Simulation summary

crystal & symmetry & case & experimental value & functional & result \\
\hline
CuPt-ordered In2AsSb & - & - & - & DFT (r2SCAN) & min. optical phonon freq. at Γ (imag. as negative) 38.07 cm⁻¹; mean coefficient of linear thermal expansion at T = 300 K 6.238 ppm/K; linear thermal expansion coefficient perpendicular to the c axis at 300 K 6.331 ppm/K; c-axis coefficient of thermal expansion (CTE) at 300 K 6.051 ppm/K; macroscopic Grüneisen parameter at 300 K 0.732; isobaric heat capacity C_p at T = 300 K 96.36 J/(mol K) \\
InAlBSb3 & Pmn21 & - & - & DFT (r2SCAN) & min. optical phonon freq. at Γ (imag. as negative) 37.19 cm⁻¹; mean coefficient of linear thermal expansion at T = 300 K 5.497 ppm/K; macroscopic Grüneisen parameter at 300 K 0.697; isobaric heat capacity C_p at T = 300 K 134.70 J/(mol K); S(298.15 K) 199.20 J/(mol K) \\
AlB2-type NbB2 & P6/mmm & - & linear thermal expansion coefficient = 8 10⁻⁶/K, linear thermal expansion coefficient = 5.51 10⁻⁶/K (polycrystal, in the basal plane, 298 to 1023 K, high-temperature X-ray diffraction), linear thermal expansion coefficient = 8.5 10⁻⁶/K (powder, along c, 300 K, high-temperature X-ray diffraction), heat capacity = 48 J/(mol K) (hexagonal) & DFT (LDA) & min. optical phonon freq. at Γ (imag. as negative) 439.1 cm⁻¹; mean coefficient of linear thermal expansion at T = 300 K 5.396 ppm/K; linear thermal expansion coefficient perpendicular to the c axis at 300 K 3.038 ppm/K; c-axis coefficient of thermal expansion (CTE) at 300 K 10.11 ppm/K; macroscopic Grüneisen parameter at 300 K 1.688; isobaric heat capacity C_p at T = 300 K 49.08 J/(mol K) \\
V2MoRu & P4/mmm & - & - & DFT (r2SCAN) & min. optical phonon freq. at Γ (imag. as negative) 145.1 cm⁻¹; mean coefficient of linear thermal expansion at T = 300 K 6.075 ppm/K; linear thermal expansion coefficient perpendicular to the c axis at 300 K 5.774 ppm/K; c-axis coefficient of thermal expansion (CTE) at 300 K 6.679 ppm/K; macroscopic Grüneisen parameter at 300 K 1.705; isobaric heat capacity C_p at T = 300 K 93.00 J/(mol K) \\
CdHgS2 & #156 & - & - & DFT-PBEsol & min. optical phonon freq. at Γ (imag. as negative) 32.56 cm⁻¹; mean coefficient of linear thermal expansion at T = 300 K 3.173 ppm/K; linear thermal expansion coefficient perpendicular to the c axis at 300 K 2.532 ppm/K; c-axis coefficient of thermal expansion (CTE) at 300 K 4.455 ppm/K; macroscopic Grüneisen parameter at 300 K 0.375; isobaric heat capacity C_p at T = 300 K 93.36 J/(mol K) \\
NiLaSiN & #129 & - & - & PET-OMAD-S (machine-learned potential) & min. optical phonon freq. at Γ (imag. as negative) 61.41 cm⁻¹; mean coefficient of linear thermal expansion at T = 300 K 14.36 ppm/K; macroscopic Grüneisen parameter at 300 K 2.293; isobaric heat capacity C_p at T = 300 K 88.00 J/(mol K); S(298.15 K) 109.88 J/(mol K) \\
BeO & #176 & - & BeO (P63mc): linear thermal expansion coefficient = 7.6 10⁻⁶/K (ceramic, 298 to 773 K, 97% dense), heat capacity = 26 J/(mol K) (ceramic, 300 K, 99.5% BeO); BeO (bromellite, P63mc): Grüneisen parameter = 1.27 (298 K); BeO (hexagonal, P63mc): standard entropy = 3.37 cal/(mol K) & DFT-PBEsol & min. optical phonon freq. at Γ (imag. as negative) 238.2 cm⁻¹; mean coefficient of linear thermal expansion at T = 300 K 3.670 ppm/K; macroscopic Grüneisen parameter at 300 K 0.696; isobaric heat capacity C_p at T = 300 K 26.84 J/(mol K); S(298.15 K) 16.758 J/(mol K) \\
PtHfSi & #62 & - & - & PET-OMAD-S (machine-learned potential) & min. optical phonon freq. at Γ (imag. as negative) 79.50 cm⁻¹; mean coefficient of linear thermal expansion at T = 300 K 8.641 ppm/K; macroscopic Grüneisen parameter at 300 K 2.030; isobaric heat capacity C_p at T = 300 K 69.42 J/(mol K); S(298.15 K) 96.57 J/(mol K) \\
cristobalite-like BPO4 & - & - & linear thermal expansion coefficient = 9 10⁻⁶/K (298 to 1273 K), linear thermal expansion coefficient = 12.9 10⁻⁶/K (powder, in the basal plane, 298 to 1173 K, high-temperature X-ray diffraction) & DFT (r2SCAN) & min. optical phonon freq. at Γ (imag. as negative) 237.2 cm⁻¹; mean coefficient of linear thermal expansion at T = 300 K 6.638 ppm/K; linear thermal expansion coefficient perpendicular to the c axis at 300 K 11.14 ppm/K; macroscopic Grüneisen parameter at 300 K 0.580; isobaric heat capacity C_p at T = 300 K 77.64 J/(mol K); S(298.15 K) 61.02 J/(mol K) \\
Cd3ZnTe4 & P-4m2 & - & - & PET-OMAD-S (machine-learned potential) & min. optical phonon freq. at Γ (imag. as negative) 34.25 cm⁻¹; mean coefficient of linear thermal expansion at T = 300 K 5.749 ppm/K; macroscopic Grüneisen parameter at 300 K 0.585; isobaric heat capacity C_p at T = 300 K 194.80 J/(mol K); S(298.15 K) 366.24 J/(mol K) \\
PtAl4 & I4/mmm & - & - & DFT-PBEsol & min. optical phonon freq. at Γ (imag. as negative) 72.69 cm⁻¹; mean coefficient of linear thermal expansion at T = 300 K 16.28 ppm/K; linear thermal expansion coefficient perpendicular to the c axis at 300 K 16.52 ppm/K; c-axis coefficient of thermal expansion (CTE) at 300 K 15.80 ppm/K; macroscopic Grüneisen parameter at 300 K 2.193; isobaric heat capacity C_p at T = 300 K 119.05 J/(mol K) \\
Al2SbBi & #115 & - & - & DFT-PBEsol & min. optical phonon freq. at Γ (imag. as negative) 47.57 cm⁻¹; mean coefficient of linear thermal expansion at T = 300 K 4.088 ppm/K; macroscopic Grüneisen parameter at 300 K 0.475; isobaric heat capacity C_p at T = 300 K 92.20 J/(mol K); S(298.15 K) 145.00 J/(mol K) \\
Sr4SeTe3 & #65 & - & - & PET-OMAD-S (machine-learned potential) & min. optical phonon freq. at Γ (imag. as negative) 49.62 cm⁻¹; mean coefficient of linear thermal expansion at T = 300 K 17.45 ppm/K; macroscopic Grüneisen parameter at 300 K 1.667; isobaric heat capacity C_p at T = 300 K 200.56 J/(mol K); S(298.15 K) 358.32 J/(mol K) \\
AlInN2 & #156 & - & - & PET-OMAD-S (machine-learned potential) & min. optical phonon freq. at Γ (imag. as negative) 136.7 cm⁻¹; mean coefficient of linear thermal expansion at T = 300 K 3.118 ppm/K; linear thermal expansion coefficient perpendicular to the c axis at 300 K 3.787 ppm/K; c-axis coefficient of thermal expansion (CTE) at 300 K 1.781 ppm/K; macroscopic Grüneisen parameter at 300 K 0.647; isobaric heat capacity C_p at T = 300 K 71.64 J/(mol K) \\
BaH2 & #62 & - & heat capacity = 46 J/(mol K) (298 K), standard entropy = 63 J/(mol K) (orthorhombic) & DFT-PBEsol & min. optical phonon freq. at Γ (imag. as negative) 62.39 cm⁻¹; mean coefficient of linear thermal expansion at T = 300 K 12.61 ppm/K; macroscopic Grüneisen parameter at 300 K 0.806; isobaric heat capacity C_p at T = 300 K 46.14 J/(mol K); S(298.15 K) 57.60 J/(mol K) \\
marcasite FeTe2 & Pnnm & at 4.5 GPa & FeTe2 (Pnnm) at ambient pressure: heat capacity = 73.65 J/(mol K) (298.15 K, calorimetry), standard entropy = 100.2 J/(mol K) (298.15 K, calorimetry) & DFT-PBEsol & min. optical phonon freq. at Γ (imag. as negative) 116.8 cm⁻¹; mean coefficient of linear thermal expansion at T = 300 K 7.416 ppm/K; macroscopic Grüneisen parameter at 300 K 1.502; isobaric heat capacity C_p at T = 300 K 70.23 J/(mol K); S(298.15 K) 89.76 J/(mol K) \\